Simulation summary

Compound	Symmetry	Case	Theory	V/N [Å³ per atom]	experimental value
orthorhombic intermetallic TiNiRhAu	Pmmm	-	DFT-r2SCAN	14.0	-
Ca3Fe2Si3O12	Ia-3d	-	r2SCAN+U+rVV10	10.9	volume = 10.96 Å³/atom (diffraction)
orthorhombic intermetallic CrPd5Pt2	Pbam	-	DFT-r2SCAN	14.8	-
triclinic C16H28N10O10Zn	P-1	-	r2SCAN+rVV10	8.8	-
rhombohedral ScAlPAs	R3m	-	DFT-PBEsol	24.1	-
monoclinic intermetallic Mg8Pt2Au	C2/m	-	DFT-r2SCAN	18.9	-
tetragonal Hf10CrSb5 (hafnium chromium antimonide)	I422	-	DFT-r2SCAN	21.1	-
tetragonal intermetallic Sr2RhPd3Bi4	P-4m2	-	r2SCAN+rVV10	24.9	-
orthorhombic intermetallic TaW2Cr	Imm2	-	AM05	15.0	-
monoclinic intermetallic Mg4Pt2Ga3	C2/m	-	DFT-r2SCAN	17.8	-
triclinic Pb3HgSe4 (lead mercury selenide)	P1	-	DFT-PBEsol	27.8	-
orthorhombic intermetallic Sc2Cu2Al	Immm	-	DFT-r2SCAN	17.1	-
tetragonal ordered Cd0.25Zn0.75Te	P-4m2	+1.6% (001) biaxial strain	DFT-PBEsol	29.8	-
monoclinic PbYbF5 (lead ytterbium fluoride)	C2/c	-	DFT-r2SCAN	13.7	-
TiAgAl	Imma	-	DFT-r2SCAN	16.8	-
MnCuGa	P63/mmc	-	DFT-HSE06	14.6	-